Calculated properties

B20 AlPt by HSEsol → E_f -1.23 eV per atom; vs expt.: formation enthalpy = -199.9 kJ/mol (quoted from the de Boer and Pretorius compilations)
KNaP₂Zn₂ [P3̄m1, trigonal] by GGA-PBEsol → E_f -0.43 eV per atom
Li₃NbO₃ [Pmn2₁, orthorhombic] by r²SCAN → E_f -2.27 eV per atom
Ag2CuSnS4 [Fmm2] by r²SCAN → E_f -0.32 eV per atom
As₄Ca₈Cd₃MgTe₆ [P3̄m1, trigonal] by r2SCAN+rVV10 → E_f -1.43 eV per atom
B₈Cr₃V [P6/mmm, hexagonal] by HSE06 → E_f -0.40 eV per atom
DyTb₆Te₈ [Fm3̄m, cubic] by r2SCAN+rVV10 → E_f -1.63 eV per atom
Ba6Sn2NCl [P21/c] by HSEsol → E_f -1.04 eV per atom